First-principles data

Crystal  Space group  System  Theory  Remark  Result  measured
TaVC2  #166  -  r²SCAN  -  C_V at 50 K 10.4 J/(mol K); C_V at 100 K 29.6 J/(mol K); C_V at 200 K 55.2 J/(mol K); C_V at 298 K 72.0 J/(mol K); C_V at 600 K 90.8 J/(mol K); C_V at 1000 K 96.4 J/(mol K)  -
SrMg2P2  #164  -  PET-OMAD-S (machine-learned potential)  -  S_298.15 138.30 J/(mol K)  -
Sr3CoRhO6  C2/c  -  r2SCAN+U  -  C_V at 50 K 42 J/(mol K); C_V at 100 K 111 J/(mol K); C_V at 200 K 192 J/(mol K); C_V at 298 K 228 J/(mol K); C_V at 600 K 261 J/(mol K); C_V at 1000 K 270 J/(mol K)  -
a-B0.51Mg0.26Si0.13Ca0.1O1.385  -  -  r2SCAN+rVV10  a learned potential made the glass  S_vib(300 K) 1.70 k_B per atom; E_ZPE 108 meV atom⁻¹  -
PdAsSe3  #11  -  r2SCAN+rVV10  -  energy above the hull (EAH) 70 meV atom⁻¹; E_coh per atom 3.31 eV/atom; DOS at E_F 0.75 per eV per atom; bare electronic specific heat coefficient γ 8.80 mJ/(mol K²); D_calc 6.46 g cm⁻³  -
Ga3Al4  #71  -  r²SCAN  -  energy above the hull (EAH) 83 meV atom⁻¹; E_coh per atom 3.19 eV/atom; DOS at E_F 0.37 per eV per atom; bare electronic specific heat coefficient γ 6.16 mJ/(mol K²); D_calc 4.58 g cm⁻³  -
Pd3CuAu2  #65  -  r²SCAN  -  energy above the hull (EAH) 22 meV atom⁻¹; E_coh per atom 3.93 eV/atom; DOS at E_F 0.49 per eV per atom; bare electronic specific heat coefficient γ 6.84 mJ/(mol K²); D_calc 14.11 g cm⁻³; formation enthalpy with spin-orbit coupling -0.101 eV/atom  -
TiRuSi  #62  -  r²SCAN  -  C_V at 50 K 10.8 J/(mol K); C_V at 100 K 33.0 J/(mol K); C_V at 200 K 57.0 J/(mol K); C_V at 298 K 65.4 J/(mol K); C_V at 600 K 72.3 J/(mol K); C_V at 1000 K 73.8 J/(mol K)  -
Na2PtH6  #225  -  r²SCAN  -  lattice vibrational entropy at 50 K 18.0 J/(mol K); lattice vibrational entropy at 100 K 50.4 J/(mol K); lattice vibrational entropy at 200 K 103.5 J/(mol K); lattice vibrational entropy at 298 K 144.0 J/(mol K); lattice vibrational entropy at 600 K 239.4 J/(mol K); lattice vibrational entropy at 1000 K 329.4 J/(mol K)  -
Mo2O3  -  (10-11) film, about 10 Å thick, with S for the outermost O  PBEsol+DMFT  -  Sommerfeld constant 6.205 mJ/(mol K²)  -
Mo3As5  C2/m  -  PET-MAD, harmonic, at constant volume, on a structure that the potential relaxed and DFT didn't  -  harmonic phonon heat capacity at 298 K calculated with a machine-learned potential 186.4 J/(mol K)  -
Y5Al2Se2  Cmce  -  r²SCAN  -  energy above the hull (EAH) 68 meV atom⁻¹; E_coh per atom 4.73 eV/atom; DOS at E_F 0.61 per eV per atom; bare electronic specific heat coefficient γ 13.05 mJ/(mol K²); D_calc 4.83 g cm⁻³  -
V2Cr4Si5  #72  -  r²SCAN  -  energy above the hull (EAH) 3 meV atom⁻¹; E_coh per atom 4.59 eV/atom; DOS at E_F 0.56 per eV per atom; bare electronic specific heat coefficient γ 14.6 mJ/(mol K²); D_calc 5.58 g cm⁻³  -
Na3Sc2PaSe6  #12  -  r²SCAN  -  energy above the hull (EAH) 23 meV atom⁻¹; E_coh per atom 4.46 eV/atom; DOS at E_F 0.51 per eV per atom; bare electronic specific heat coefficient γ 14.4 mJ/(mol K²); D_calc 4.94 g cm⁻³; formation enthalpy with spin-orbit coupling -1.719 eV/atom  -
Pd2In3(s)  -  -  r²SCAN  -  reaction volume change ΔV/V_0 (elements → compound) -8.15 %; enthalpy of formation -270.5 kJ/mol; signed distance to the convex hull of competing phases (negative if stable) -20.5 kJ/mol; E-modulus 117 GPa; bulk elastic modulus 106 GPa; shear modulus 44 GPa  -
TaNiCo4  #216  -  PBEsol+DMFT  -  Sommerfeld constant 63.90 mJ/(mol K²)  -
half-Heusler ScPtSb  #216  -  PET-OMAD-S (machine-learned potential)  -  average linear CTE at 300 K 8.541 ×10⁻⁶ K⁻¹; macroscopic Grüneisen parameter at 300 K 1.540; C_p(300 K) 71.79 J/(mol K); S_298.15 105.48 J/(mol K)  -
Ni3PdC  #221  -  PBEsol+DMFT  -  Sommerfeld constant 20.920 mJ/(mol K²)  -
CaPd2As2  #139  -  PBEsol  -  lowest zone-center optical phonon frequency (negative if imaginary) 43.34 cm^-1; average linear CTE at 300 K 16.43 ×10⁻⁶ K⁻¹; macroscopic Grüneisen parameter at 300 K 2.273; C_p(300 K) 125.20 J/(mol K); S_298.15 202.95 J/(mol K)  heat capacity 123 J/(mol K) (300 K, relaxation calorimetry)
Co2HfSi2  #139  +2% strain applied along the [110] axis  PBEsol+DMFT  -  Sommerfeld constant 9.265 mJ/(mol K²)  -
Tb4Ni13C4  #65  -  r²SCAN  -  energy above the hull (EAH) 4 meV atom⁻¹; DOS at E_F 0.47 per eV per atom; bare electronic specific heat coefficient γ 23.5 mJ/(mol K²); D_calc 9.02 g cm⁻³  -
UAs2  Pnma  -  r²SCAN  -  energy above the hull (EAH) 40 meV atom⁻¹; E_coh per atom 4.58 eV/atom; DOS at E_F 0.36 per eV per atom; bare electronic specific heat coefficient γ 2.55 mJ/(mol K²); D_calc 9.69 g cm⁻³; formation enthalpy with spin-orbit coupling -0.861 eV/atom  UAs2 (P4/nmm): Sommerfeld coefficient 11.7 mJ/(mol K²) (at low temperatures, from the heat capacity, on a single crystal), formation enthalpy -252 kJ/mol (298 K)
Sc3Zn9Ga2  #71  -  r²SCAN  -  energy above the hull (EAH) 57 meV atom⁻¹; E_coh per atom 2.56 eV/atom; DOS at E_F 0.40 per eV per atom; bare electronic specific heat coefficient γ 13.2 mJ/(mol K²); D_calc 6.32 g cm⁻³  -
V5Fe  Cmmm  -  r²SCAN  -  energy above the hull (EAH) 9 meV atom⁻¹; E_coh per atom 4.72 eV/atom; DOS at E_F 0.90 per eV per atom; bare electronic specific heat coefficient γ 12.72 mJ/(mol K²); D_calc 6.80 g cm⁻³  -